At the r2SCAN+rVV10 level, tetragonal AgLuF4 (space group I41/amd) shows a volume per atom of 13 Å^3/atom.

At the r2SCAN+rVV10 level, RuTcCl6 (space group P-31m) shows a volume per atom of 23 Å^3/atom.

At the r2SCAN+rVV10 level, rhombohedral (HF)3(NF3) (space group R3) shows a volume per atom of 11 Å^3/atom.

Measurements on MgAg2Zn (Fm-3m) find a volume of 16.78 Å³/atom (diffraction). At the r²SCAN level, MgAg2Zn (space group P4/mmm) shows a volume per atom of 17 Å^3/atom.

According to PET-OMAD-S (machine-learned potential), trigonal ordered CdSe0.5Te0.5 (space group P3m1) has a volume per atom of 31 Å^3/atom.

Measurements on Ta (Im-3m) find a volume of 18.01 Å³/atom (diffraction). According to GGA-PBEsol, bcc Ta has a volume per atom of 18 Å^3/atom.

According to r²SCAN, rhombohedral Mg9Mn3N8 (space group R-3) has a volume per atom of 12 Å^3/atom.

As measured, CdF2 (Fm-3m) has a volume of 13.03 Å³/atom (diffraction). According to PET-OMAD-S (machine-learned potential), fluorite CdF2 has a volume per atom of 13 Å^3/atom.